Computed values

At the r²SCAN level, NaZn13 (space group Fm-3c) shows a shear modulus μ of 57.1 GPa, a Young's modulus of elasticity of 138 GPa, a Poisson ratio (ν) of 0.21, a ρ of 6.60 g/cm³, a B of 79.6 GPa and an elastic anisotropy index Aᵁ of 0.17. According to HSE03, the (11-20) surface of MgCd3S2Se2 (space group R3m) (6.3 Å film) (remark: doubtful: it includes the strain energy of another functional's geometry) has a surface energy of 0.41 J/m^2. According to r2SCAN with HSE06 band edges, a Co3Al electrode on amorphous ZrO2 (remark: a learned potential made the glass; doubtful) has an E_F − E_v at the interface of 3.835 eV. At the r²SCAN level, Au2NiAl (space group P4mm) shows a bulk modulus B of 160 GPa. According to MGGAC, InAl4P3As2 (space group R3m) (at 3 GPa) has a calculated direct gap E_g,dir of 2.966 eV. According to r2SCAN+rVV10, C15H13BrO4 (space group P-1) has an average partial charge on carbon by Bader partitioning of 0.27 e, an average partial charge on hydrogen by Bader partitioning of 0.07 e, an average partial charge on oxygen by Bader partitioning of -1.20 e and an average partial charge on bromine by Bader partitioning of -0.10 e. According to r2SCAN+rVV10, BaCuAsS4 (space group I-4) has a convex hull distance ΔE_hull of 115 meV/atom, a cohesive energy (E_coh) of 3.93 eV atom⁻¹ and a ρ of 3.64 g/cm³. According to r²SCAN, Ca2Pd5P2 (space group P4/mmm) has an electric field gradient V_zz at P of 5.14 ×10²¹ V/m² and an asymmetry parameter η of the P EFG tensor of 0.00. According to r²SCAN, CaCuNiTe3 (space group Pm) has a calculated E_gap of 0.00 eV. Experimentally, Ce2Te7O17Br2 (P2/c) has a volume of 17.67 Å³/atom (100 K, diffraction). At the r²SCAN level, Ce2Te7O17Br2 (space group P2/c) shows a volume per atom of 18.1 A^3/atom. At the r²SCAN level, Lu3InO6 (space group Ia-3) shows a volume per atom of 13.7 A^3/atom. At the r²SCAN level, NiAl8 (space group I4/mmm) shows a L* value of 90, a redness (a*) of 1, a b* of 1 and a CIE 1976 a,b chroma of 1.